Calculations on BaGa2Br6 (space group R3) with r²SCAN+rVV10 yield an EFG Vzz (Ba) of -6.14 ×10²¹ V/m², a quadrupole asymmetry parameter for barium of 0.00, a magnitude of CQ(Ba) of 35.0 MHz and a highest zero-field quadrupole resonance frequency of the Ba nuclei of 17.5 MHz.
Calculations on trigonal CaZn₂As₂(0001) with a tetragonal NbAs(001) overlayer with r²SCAN+rVV10 yield a closest atomic contact across the interface of 2.57 angstrom.
Calculations on ZnP2 (space group Pna21) with HSE06 hybrid DFT yield a computed energy band gap of 2.2 eV. In experiments on ZnP2 (P41212), the band gap is 2.14 eV (300 K, indirect absorption edge).
With r2SCAN meta-GGA, we obtain for AuPdCa₂P₂ (space group P6̄m2) a Ca 3d PDOS at EF (states/eV/Ca atom) of 0.082, a Pd 4d PDOS at EF (states/eV/Pd atom) of 0.20, an Au 5d PDOS at EF (states/eV/Au atom) of 0.068 and a P 3p PDOS at EF (states/eV/P atom) of 0.23.
With r2SCAN meta-GGA, we obtain for a Zr contact on GaSb(110) an energy per unit interface area of -0.80 J m⁻².
Calculations on Sc4Bi2O (space group I4/mmm) with r2SCAN meta-GGA yield a G of 39.5 GPa, a Young's modulus (Y) of 102 GPa, a Poisson's ratio ν of 0.29, a mass density of 6.90 g cm⁻³, a bulk modulus of 72.7 GPa and a universal anisotropy index A^U of 1.3.
With HSE06 hybrid DFT, we obtain for a magnesium substitutional on gallium in ordered Ga₁.₅Al₀.₅O₃ (space group R3̄) (6c site (0, 0, 0.18)) (remark: further charges may be stable) a double donor level (2+/1+) above Ev of 0.42 eV, a double donor level (2+/1+) below Ec of 4.86 eV, a transition level (1+/1−) above Ev of 0.80 eV and a transition level (1+/1−) below Ec of 4.49 eV.
With r²SCAN+rVV10, we obtain for glassy (SnO₂)₀.₇₆(MgO)₀.₂₄ (remark: a learned potential made the glass) a harmonic heat capacity at 500 K of 0.494 J/g·K and a harmonic heat capacity at 600 K of 0.510 J/g·K.
Calculations on Be₃ZnTe₄ (space group I2₁2₁2₁) with r2SCAN meta-GGA yield a mass density of 5.20 g cm⁻³, a formation energy with respect to competing phases of 13 meV per atom and a cohesive energy (E_coh) of 3.22 eV atom⁻¹.
With r²SCAN+rVV10, we obtain for glassy Ge₆Te₅₉Se₃₅ (remark: a learned potential made the glass) a ρ of 5.242 g cm⁻³, a Young's modulus (Y) of 16.8 GPa, an average CN of 2.29, an avg. bond length of 2.644 angstrom and a formation energy per atom (E_form) of 0.0586 eV atom⁻¹.
Calculations on CaCO3 (space group C2/m) with vdW-DF-cx (remark: doubtful: it includes the strain energy of another functional's geometry) yield a ΔEf of -2.3 eV atom⁻¹. Experiment gives CaCO3 (marble (calcite), R-3c) a formation enthalpy of -1207 kJ/mol (298 K).
With r²SCAN+U shifted to the HSE06 gap, we obtain for Cr2GeO4F2 (space group Pnma) a long-wavelength refractive index of 1.84, an electronic dielectric constant of 3.40, an index of refraction at 589 nm of 1.87, a long-wavelength Δn of 0.060, a birefringence at a wavelength of 589 nm of 0.065 and an Abbe number of 41.
Calculations on zinc(II) oxide (space group P3m1) with PBEsol+D3 yield a computed direct band gap of 0.630 eV. Measurements on ZnO (P63mc) find a band gap of 3.44 eV (0 K, direct).
Calculations on Cr₄AlS₈ (space group F4̄3m) (T = 300 K) with r2SCAN meta-GGA yield a 50% thermal conductivity accumulation frequency of 60 1/cm and a 90% thermal conductivity accumulation frequency of 157 1/cm.
Calculations on the inner-shell 2p electrons of P atoms in chalcopyrite zinc tin phosphide (reference: CoP, in space group 62) with r2SCAN meta-GGA yield a core-level binding energy referenced to the VBM of 128.03 eV, a core-level binding energy shift of -1.47 eV, an initial-state contribution to the core-level shift of -1.82 eV and a final-state part of the XPS binding energy shift of 0.35 eV.
With r²SCAN with HSE06 band edges, we obtain for a nitrogen substitutional on sulfur in VCu₃Te₃S (space group R3m) an acceptor level (0/1−) above Ev of 0.06 eV and an acceptor level (0/1−) below Ec of 0.99 eV.